Computed values

At the DFT (PBEsol) level, tetragonal Y₂ZnAs₄ [P-4m2] shows a volume of 20.7 Å³ per atom.
At the DFT (r2SCAN) level, hexagonal SnGe [P6₃/mmc] shows a volume of 28.8 Å³ per atom.
At the optB86b-vdW level, alpha-Mg3Bi2 [P-3m1] shows a volume of 28.0 Å³ per atom.
At the PET-OMat-S (machine-learned potential) level, tetragonal Au₂CoSnS₄ [I-42m] shows a volume of 22.5 Å³ per atom.
At the DFT-LDA level, hexagonal ScRh₃B₂ [P6/mmm] shows a volume of 12.1 Å³ per atom.
According to r²SCAN+D3(BJ), tetragonal Ra₂AuInO₄ [P4/mmm] (+1.5% biaxial strain in the (110) plane) has a volume of 19.3 Å³ per atom.
Experimentally, In (I4/mmm) has a volume of 26.02 Å³/atom (diffraction). According to r²SCAN+rVV10, In [Fm-3m] has a volume of 25.6 Å³ per atom.
At the DFT (r2SCAN) level, tetragonal Gd₃Rh₂Ag [P4/mmm] shows a volume of 21.8 Å³ per atom.
At the DFT-LDA level, BaAs2Bi [C2/m] shows a volume of 29.3 Å³ per atom.
According to DFT (r2SCAN), PrIr2Si2 [Pnma] has a volume of 18.7 Å³ per atom.
According to DFT (r2SCAN), orthorhombic HfTiMn [Amm2] has a volume of 17.5 Å³ per atom.
At the DFT (r2SCAN) level, tetragonal LiAlS₂ [I-42d] shows a volume of 19.8 Å³ per atom.